First-principles data

Compound, Symmetry, Case, Method, Remark, Volume [A^3/atom], lab value
Sn3Sb4, P-43m, under 2 GPa pressure, MACE-MPA-0 (machine-learned potential), -, 33.0, -
MoC, Cmcm, under 8 GPa pressure, r2SCAN+SOC, -, 10.7, -
WTiSi2, P2_1/m, -, HSE12s, -, 14.2, -
Cd3TeSe2, Cc, -, r2SCAN+rVV10, -, 30.3, -
nickelphosphide (Ni3P), -, -, PBE+D3, -, 10.6, volume = 10.98 Å³/atom (diffraction)
NpSn3, P4/mmm, +1.5% (100) biaxial strain, DFT-PBEsol, -, 24.2, unstrained NpSn3 (Pm-3m): volume = 24.77 Å³/atom (diffraction)
Ti3CuZn2, P4mm, -, DFT-PBEsol, -, 14.6, -
YPdAg4, R3m, -, DFT-PBEsol, -, 18.3, -
La2PbI2, R-3m, -0.5% biaxial strain in the (001) plane, PET-OMat-S+D3(BJ) (machine-learned potential), -, 39.2, -
Rb2PdF5, P4/mmm, under 2.5 GPa pressure, DFT-PBEsol, -, 17.4, -
CsSn2Br5, I4/mcm, +1.5% uniaxial strain parallel to [110], CHGNet 0.3.0 (machine-learned potential), -, 38.7, unstrained CsSn2Br5 (I4/mcm): volume = 34.36 Å³/atom (diffraction)
In2Sn5Ir4Te6, P1, -, DFT-r2SCAN, -, 25.0, -
PS, P-3m1, -, r2SCAN+D3(BJ), -, 18.4, PS (C2/c): volume = 23.57 Å³/atom (diffraction)
RhPt5, C2/m, -, DFT-r2SCAN, -, 15.1, -
Ta2WMoCo8, P3m1, -, DFT-HSE06, doubtful, 13.0, -
KUNbO6, Pnma, -, DFT-r2SCAN, -, 14.6, -